Crystal	Symmetry	Case	experiment	Method	Remark	Result
orthorhombic NbFeP	No. 62	-	-	GGA-PBEsol	-	net magnetization 0.00 Bohr magnetons per atom
tetragonal ThBi2	No. 129	-	-	r²SCAN	-	E_f -0.67 eV per atom
trigonal Zr2TiC3	No. 164	-	-	PET-OMat-S (machine-learned potential)	-	E_f -0.85 eV per atom
zinc-blende aluminium arsenide	-	-	electron mass 0.35 m_e (density-of-states, approximate)	WC	-	m_e* 0.31 m0
Cs2K2TiO4	I-42m	-	-	r²SCAN+rVV10	-	volume per atom 25.6 Å3/atom
orthorhombic sodium magnesium trifluoride	No. 63	-	NaMgF3 (orthorhombic perovskite, Pnma): density 3.058 g/cm³ (298 K)	r²SCAN	-	density 3.18 g/cm³; decomposition energy ΔE_d (compound minus competing phases) 28 meV/atom; E_coh 4.57 eV per atom
monoclinic Hg3Ta2O2F8	No. 12	-	-	r²SCAN+rVV10	-	calculated bandgap 2.46 eV
anatase-type tin(IV) oxide	-	-	SnO2 (P42/mnm): volume 11.91 Å³/atom (diffraction)	HSE	-	volume per atom 13.5 Å3/atom
hexagonal zinc(II) sulfide	-	(0001) biaxial strain, ε = -1.6%	-	GGA-PBE	-	energy relative to the unstrained structure 5.402 meV/atom; average in-plane stress (σ_xx + σ_yy)/2 (tensile > 0) -2.442 GPa
monoclinic LiMnCrO3	No. 5	-	-	r²SCANh	-	E_g (r2SCANh) 3.30 eV; ΔE_g (smallest vertical gap minus band gap, r²SCANh) 0.18 eV
cubic CsLi2YF6	No. 225	-	-	HSE	-	volume per atom 11.9 Å3/atom
NaGaTe2	-	nanosheet	-	r²SCAN	-	calculated bandgap 0.00 eV
Tl5O2	P-3m1	-	-	vdW-DF3-opt2	-	net magnetization 0.00 Bohr magnetons per atom
hexagonal Ta2TiCN2	No. 187	-	-	PET-MAD-S 1.6 (machine-learned potential)	-	bulk modulus B 254 GPa
rhombohedral Na5Ir3O12	No. 148	-	-	r²SCAN	-	volume per atom 11.5 Å3/atom
orthorhombic Lu7Ir2Te2	No. 44	-	-	r²SCAN	-	shear modulus μ 35 GPa; modulus of elasticity in tension 90 GPa
β-PbO	Pbcm	In substituting for Pb, 1 in 16	-	LDA	doubtful: it includes the strain energy of another functional's geometry	substitution energy E_sub 0.52 eV
TlCu3S2	C2/m	-	-	r²SCAN	-	density 7.07 g/cm³; decomposition energy ΔE_d (compound minus competing phases) 9 meV/atom; E_coh 3.57 eV per atom
NaCl-type lanthanum monosulphide(100) slab	-	-	LaS (phase not stated): work function 3.73 eV (1500 K, thermionic emission)	GGA-PBE	-	electron work function 2.21 eV
trigonal Ta2TeS4	No. 164	-	-	r²SCAN+rVV10	-	calculated bandgap 0.00 eV
defect chalcopyrite cadmium gallium telluride	-	-	-	HSE06@PBE	-	calculated bandgap 1.74 eV
hexagonal diamond elemental silicon	-	at a pressure of 4 GPa	Si (Fd-3m) at ambient pressure: hole mass 0.54 m_e	SCC-DFTB (tight binding)	-	directionally averaged hole effective mass (harmonic mean) 0.240 m0
L12 TaCo3	-	-	-	revPBE	-	average DOS within approximately ±0.2 eV of the Fermi level 0.910 states/eV per atom; avg. Fermi velocity v_F 2.625 10⁵ m/s
orthorhombic MoGaB	No. 63	-	-	a learned potential, quasi-harmonic to first order, on a structure that the potential relaxed and DFT didn't	-	average linear thermal expansion coefficient at 300 K (machine-learning potential) 8.1 ppm/°C; linear thermal expansivity α averaged over 300–1000 K with a machine-learned force field 9.1 ppm/°C; average Grüneisen parameter at 300 K from a machine-learning potential 1.82; constant-volume temperature derivative of pressure at 300 K from a machine-learned force field 5.24 MPa/K; lattice thermal expansion coefficient (1/a)(da/dT) at 300 K with an ML potential 7.5 ppm/°C; α_b (300 K, MLIP) 12.1 ppm/°C